Calculated properties

rhombohedral BaTiO3, under biaxial strain of +1% in the (0001) plane by GW (G0W0 from LDA) => calculated electronic band gap 4.1 eV [expt.: unstrained BaTiO3 (perovskite, P4mm): band gap = 3.3 eV (approximate)]
LiGaS2 (I-42d) by an optimally tuned hybrid with spin-orbit coupling => calculated electronic band gap 5.1 eV [expt.: LiGaS2 (Pna21): optical gap = 4.02 eV (at 80 K, from a Tauc plot of absorption, on a single crystal)]